* monoclinic ZrO2, Zr_i defect: HSE (remark: further charges may be stable) (4+/3+) CTL above the VBM 2.92 eV, (4+/3+) CTL below the CBM 2.34 eV, (3+/2+) CTL above the VBM 3.66 eV, (3+/2+) CTL below the CBM 1.59 eV, (2+/+) CTL above the VBM 4.03 eV, (2+/+) CTL below the CBM 1.23 eV
* TlSc2I6 in C2/m, No. 12: r2SCAN+rVV10 Sc–I nearest-neighbor distance 2.87 Å, Tl–I nearest-neighbor distance 3.40 Å
* LiFeMo2O8 in P-1, No. 2: r2SCAN+U G-modulus 26.9 GPa, E-modulus 69.0 GPa, Poisson coefficient 0.28, D_calc 3.97 g/cm³, bulk modulus 38.6 GPa, universal elastic anisotropy (A_U) 3.0
* Re4PS8Br2 in P-1, No. 2: r2SCAN+rVV10 D_calc 6.01 g/cm³, energy relative to the most stable decomposition products 18 meV/atom, cohesive energy of the solid 4.73 eV/atom
* Cs2ZrO3 in Cmcm, No. 63: r²SCAN D_calc 5.15 g/cm³, energy relative to the most stable decomposition products -70 meV/atom, cohesive energy of the solid 5.25 eV/atom; vs measured: density 5.2 g/cm³ (orthorhombic, theoretical (X-ray) density)
* Ca2MnPd5Cu2 in P4/mbm, No. 127: r²SCAN average volume per atom 17 Å^3/atom
* La3Ag2Au in P4/mmm, No. 123: r²SCAN occupation n_5d per La atom 2.2, barycentre of the filled part of the La 5d band referenced to the Fermi energy -1.95 eV, occupation n_4f per La atom 0.2, barycentre of the filled part of the La 4f band referenced to the Fermi energy -1.70 eV, occupation n_4d per Ag atom 9.7, barycentre of the filled part of the Ag 4d band referenced to the Fermi energy -5.04 eV
* Sr2ZnSi2O7 in P-421m: r²SCAN rms displacement of Sr along c at 298 K 0.084 Å, 298 K rms displacement ⟨u_⊥c²⟩^(1/2) of strontium atoms 0.089 Å, rms displacement of Zn along c at 298 K 0.091 Å, 298 K rms displacement ⟨u_⊥c²⟩^(1/2) of zinc atoms 0.076 Å, rms displacement of Si along c at 298 K 0.068 Å, 298 K rms displacement ⟨u_⊥c²⟩^(1/2) of silicon atoms 0.072 Å
* amorphous Hf50Zr34Al16 oxynitride with 23% N: r2SCAN+rVV10 (remark: a learned potential made the glass; this method failed its lab check; its conductivities tend to be low) 100 K thermal conductivity by the Allen-Feldman (AF) method 0.403 W/(m K), 150 K thermal conductivity by the Allen-Feldman (AF) method 0.567 W/(m K), 200 K thermal conductivity by the Allen-Feldman (AF) method 0.692 W/(m K), 250 K thermal conductivity by the Allen-Feldman (AF) method 0.784 W/(m K), 400 K thermal conductivity by the Allen-Feldman (AF) method 0.933 W/(m K), 500 K thermal conductivity by the Allen-Feldman (AF) method 0.980 W/(m K)
* C14H13NO4 in Pc, No. 7: r2SCAN+rVV10 elastic stiffness constant C46 3.6 GPa
* Ti4C3 in R-3m, No. 166: HSE electronic density of states near the Fermi level (within about 0.2 eV) 0.322 states/eV per atom
* BaSr2MoN4 in Pmn2_1, No. 31: r²SCAN ν of the strongest IR band 637 cm^-1, band strength A of the most intense IR absorption 2571 km/mol, infrared intensity sum 8401 km/mol, maximum polar LO phonon wavenumber 849 cm^-1
* Zr6PdBi2 in P-62m, No. 189: r²SCAN elastic stiffness constant C11 192 GPa, elastic stiffness constant C12 85.4 GPa, elastic stiffness constant C13 77.1 GPa, elastic stiffness constant C33 165 GPa, elastic stiffness constant C44 70.0 GPa
* wurtzite BN, -4.5% [11-20] uniaxial strain: PET-OMat-S (machine-learned potential) average lattice thermal conductivity at 300 K 778.9 W/(m K), κ_L (⊥ c, 300 K) 815.6 W/(m K), lattice contribution to the c-axis thermal conductivity at 300 K 705.5 W/(m K), average lattice thermal conductivity of the isotopically pure crystal at 300 K 1423 W/(m K); vs measured: unstrained BN (P63/mmc): thermal conductivity 4.8 W/(m K) (along c, 295 K, time-domain thermoreflectance); unstrained BN (cubic, F-43m): thermal conductivity 6 W/(cm K), or 600 W/(m K) (300 K); unstrained BN (hexagonal, P63/mmc): thermal conductivity 400 W/(m K) (in the basal plane)
* Ba3MgSn2O9 in P-3m1, No. 164: r²SCAN electric field gradient (EFG) V_zz at magnesium nuclei -0.13 ×10²¹ V/m², electric field gradient asymmetry η at the magnesium nucleus 0.00, Mg quadrupolar coupling constant C_Q (absolute value) 0.615 MHz, highest NQR transition frequency for Mg 0.184 MHz, electric field gradient (EFG) V_zz at tin nuclei -0.25 ×10²¹ V/m², electric field gradient asymmetry η at the tin nucleus 0.00
* C2H7GdO8S in P-1, (01-1) surface, ending in O over H: r2SCAN+rVV10 perpendicular relaxation of the outermost oxygen atoms away from the slab's central plane 0.04 Å
* InAl2Sb3 in Cc, No. 9, Al_i defect, Δμ at the growth limit of lowest defect ΔH_f: r2SCAN+rVV10 with HSE06 band edges (remark: further charges may be stable) ΔE_f(q = +2) with the Fermi energy at the VBM 1.54 eV, ΔE_f(q = +1) with the Fermi energy at the VBM 1.97 eV, ΔE_f(q = 0) with the Fermi energy at the VBM 3.58 eV
* TmAgSe2 in P2_12_12_1, No. 19, F_Se defect, under growth conditions most conducive to the defect, on the 4a site at (0.23, 0.58, 0.73): r2SCAN with HSE06 band edges ΔE_f(q = +1) with the Fermi energy at the VBM 0.79 eV, ΔE_f(q = 0) with the Fermi energy at the VBM 2.65 eV, ΔE_f(q = -1) with the Fermi energy at the VBM 3.92 eV
* Li2CaSi in Pmmn: r²SCAN average volume per atom 21 Å^3/atom
* Sr2CaBiN in P4/mmm, No. 123: r2SCAN+rVV10 and r2SCAN Froehlich coupling parameter of the electron polaron 0.521, polaronic binding energy of a conduction electron 17 meV, electron effective mass including polaronic renormalisation 0.14 m₀, hole Fröhlich parameter α_h 0.696, stabilisation energy of the hole polaron 22 meV, hole polaron effective mass 0.31 m₀
* K3MoF6 in Fm-3m: r2SCAN+U electric field gradient (EFG) V_zz at molybdenum nuclei 0.00 ×10²¹ V/m², electric field gradient (EFG) V_zz at fluorine nuclei 5.42 ×10²¹ V/m², electric field gradient asymmetry η at the fluorine nucleus 0.00
* H4B2O4 in P21/c: r2SCAN+rVV10 mean net atomic charge of H from Bader analysis 0.65 e, mean net atomic charge of B from Bader analysis 1.60 e, mean net atomic charge of O from Bader analysis -1.45 e
* La3Ru2Ga9 in Immm, No. 71: r²SCAN color coordinate L* 80, redness (a*) -5, CIELAB yellow-blue coordinate b* 3, CIELAB chroma 6
* Cd2Al in P-62m: optB88-vdW E_f 0.1 eV/atom